Computed values

According to r2SCAN+rVV10, C20H40Cl2CoN8O6 [P-1] has an other spins edge below the valence band top of 0.24 eV and an other spins edge above the conduction band bottom of 1.77 eV.
According to PBEsol, ceria (CeO2) [Fm-3m] (+1% biaxial strain in the (001) plane) has a lowest optical phonon at the zone centre (negative if imaginary) of 268.0 cm⁻¹.
At the r2SCAN level, Y2PdCu2 [C2/m] shows a mean Bader basin volume (Y) of 16.7 Å³, a mean Bader basin volume (Pd) of 24.1 Å³ and a mean Bader basin volume (Cu) of 21.3 Å³.
At the r2SCAN level, Ce2Fe2O3S2 [I4/mmm] shows a calculated whole band gap of the insulating spin of 1.45 eV.
At the HSE06 level, Pt3GeSi2 [C222] (remark: doubtful) shows a formation energy of -0.44 eV per atom.
At the revPBE+D3 level, rock-salt CaO [Fm-3m] shows a static dielectric constant of 15.1. Experimentally, CaO (Fm-3m) has a static permittivity of 11.96.
According to HSE06, Co2V2O5(SeO3)2 [P21/m] has a sizes of the largest moments within atomic spheres (Co) of 2.63 μB.
At the r2SCAN+U level, CsV2WO8 [P-3m1] shows a width of hyperbolic range of 0.32 eV and a mean interband ε2 from 800 to 2500 nm of 2.7.
According to PET-OMAD-S (machine-learned potential), YNi2Si2 [I4/mmm] (+2% biaxial strain in the (110) plane) has a lowest optical phonon at the zone centre (negative if imaginary) of 126.5 cm⁻¹.
According to r2SCAN, Rb2NaGaI4 [P2/m] (at a pressure of 4 GPa) (remark: without LO-TO splitting) has a highest zone-center phonon of 168 cm⁻¹.
At the HSE06+SOC level, electrons in Fe(C4H4N8)(SCN)2·2H2O [P-1] (remark: The electrons are so heavy that they may hop rather than move in bands, which the calculation assumes) shows a Seebeck coefficient at 600 K (doping 1e+18 per cm³) of -743 μV/K, a Seebeck coefficient at 600 K (doping 1e+19 per cm³) of -545 μV/K, a Seebeck coefficient at 600 K (doping 1e+20 per cm³) of -345 μV/K and a Seebeck coefficient at 600 K (doping 1e+21 per cm³) of -136 μV/K.
According to r2SCAN, ZnHgS2 [Pmn21] (biaxial ε_∥ = -0.75%, (001) plane) has a volume of 23.5 Å³ per atom.
According to r2SCAN+SOC, p-type carriers in Ba4InTaO8 [Cmmm] has a Seebeck coefficient at 300 K (doping 1e+18 per cm³) of 641 μV/K, a Seebeck coefficient at 300 K (doping 1e+19 per cm³) of 445 μV/K, a Seebeck coefficient at 300 K (doping 1e+20 per cm³) of 267 μV/K and a Seebeck coefficient at 300 K (doping 1e+21 per cm³) of 145 μV/K.
At the r2SCAN+U shifted to the HSE06 gap level, HfVO4 [C2/m] shows an onset of direct absorption at 1 per μm of 3.12 eV, a calculated onset above band gap of 0.09 eV, an onset of direct absorption at 10 per μm of 5.24 eV, a direct absorption at 589 nm of 0.00 per μm and an efficiency of an ideal solar cell 0.5 μm thick by direct absorption of 3.2 %.
At the r2SCAN+rVV10 level, C16H23N3O6 [P1] shows an energy above hull of 189 meV/atom, a cohesive energy of 4.66 eV/atom and a density of 1.46 g/cm³.
According to r2SCAN with HSE06 band edges, N(O) in rhombohedral Ba2BiSbO6 has a unpaired electrons (charge +1) of 0.00, a unpaired electrons (charge 0) of 1 and a unpaired electrons (charge -1) of 0.00.
At the r2SCAN level, ScZn11 [I41/amd] shows a calculated band gap of 0.00 eV.
At the r2SCAN level, AuIrSe4 [P2/m] shows a bulk modulus of 54 GPa.
According to r2SCAN with HSE06 band edges, Tm(La) in lanthanum oxyselenide (La2O2Se) [P-3m1] (defect formation energy minimized over growth conditions) has a formation energy with Fermi level in mid gap of 0.46 eV.
According to r2SCAN+rVV10, BiMnIn2Se6 [C2/c] has a log moment slope with log volume of 0.50 and a hydrostatic bulk modulus of 48.5 GPa.
According to r2SCAN, K3NaW2O8 [C2/c] has a bulk over shear modulus of 1.77, a longitudinal sound speed of 3.47 km/s, a transverse sound speed of 1.97 km/s, a mean sound speed of 2.19 km/s, a Debye temperature of 253 K and a minimum lattice thermal conductivity of 0.62 W/(m K).
According to r2SCAN, La2ReO5 [I4/m] has a calculated least direct gap with spin-orbit coupling of 1.16 eV.
At the r2SCAN level, W3Mo [P2/m] shows a states at the Fermi level per eV per atom of its element (W 5d) of 0.34 and a states at the Fermi level per eV per atom of its element (Mo 4d) of 0.41.
According to r2SCAN, Ga3Al3P2Sb4 [P3m1] (+1.5% axial strain in the [11-20] direction) (remark: without LO-TO splitting) has a highest zone-center phonon of 418 cm⁻¹.